Computed values

When Ba5 Hf4 O17 Zr2 (space group #65) is calculated with hybrid DFT (HSE06), the calculated smallest valence-to-conduction band separation at the same k-point is 4.84 eV, the calculated electronic band gap E_g with SOC included is 4.59 eV, the mass per unit volume is 7.60 g/cm³ and the energy relative to the most stable decomposition products is 26 meV per atom. When K1 O3 Sb1 Sr1 (space group #160) (wavelength: 1064) is calculated with crystal optics for second-harmonic generation (r2SCAN+rVV10's bands, shifted to HSE06's gap), the Δn at 1064 nm is 0.008. We ran DFT-PBEsol on ordered Nb0.5Ta0.5Mo (space group #65) (remark: without LO-TO splitting) and found that its maximum zone-center phonon frequency (no LO-TO splitting) is 241 cm^-1. When MgCdHgSe3 (space group P3m1) (+1.6% biaxial strain in the (11-20) plane, other dimensions held) is calculated with DFT-PBEsol, the E_strained − E_unstrained is 4.512 meV per atom and the half-trace of the in-plane stress tensor (compression negative) is 1.691 GPa. When a sheet of Hg2SiO4 (space group Fddd) (2 layers) is calculated with MACE-MPA-0+D3(BJ) (machine-learned potential), the energy of cleavage is 0.70 J m⁻². We ran DFT (r2SCAN) on Hf1 O25 Ta10 (space group #115) and found that its mass per unit volume is 8.07 g/cm³, its energy relative to the most stable decomposition products is 79 meV per atom, its cohesive energy (E_coh) is 7.36 eV/atom and its electronic DOS g(E_F) is 0.24 per eV per atom. When an ultrathin sheet of Bi2 In1 S2 Sb1 Te4 (space group #6) (N = 3 layers) is calculated with r2SCAN+D4, the calculated direct band gap is 0.704 eV. When double perovskite Ba2MgReO6 is calculated with DFT (r2SCAN), the mass per unit volume is 7.31 g/cm³, the energy relative to the most stable decomposition products is -47 meV per atom, the cohesive energy (E_coh) is 5.75 eV/atom and the electronic DOS g(E_F) is 0.40 per eV per atom. We ran DFT (r2SCAN) on Pt1 Zn1 Zr2 (space group #225) and found that its calculated bandgap energy is 0.00 eV. We ran r2SCAN+rVV10 on Ga2 In3 Rb1 Te8 (space group #12) and found that its volume is 33.3 Å^3/atom. In the lab, BiOI (P4/nmm) shows a volume of 24.34 Å³/atom (295 K, diffraction). When tetragonal BiOI (space group #129) is calculated with rev-vdW-DF2, the volume is 24.8 Å^3/atom. We ran DFT (r2SCAN) on Ag3 Ru1 Sc2 (space group #123) and found that its volume is 17.8 Å^3/atom. When N2 Ta1 V1 (space group #44) is calculated with DFT-PBE (remark: doubtful), the near-Fermi-level density of states (DOS, window half-width ≈ 0.2 eV) is 0.092 states/eV per atom. When Bi1 Ge2 Mg3 Pt3 (space group #119) is calculated with DFT (r2SCAN), the formation enthalpy is -0.59 eV/atom. When Al1 Cl4 Cu1 (space group #7) is calculated with r2SCAN+rVV10, the mass per unit volume is 2.75 g/cm³, the energy relative to the most stable decomposition products is 10 meV per atom and the cohesive energy (E_coh) is 3.63 eV/atom. We ran VASP (PBE, full mesh) on Te–Ge in 2 µm of silicon, doped to 1.2e15 cm⁻³ and found that its log10(J_dark) is -17.1 A/cm².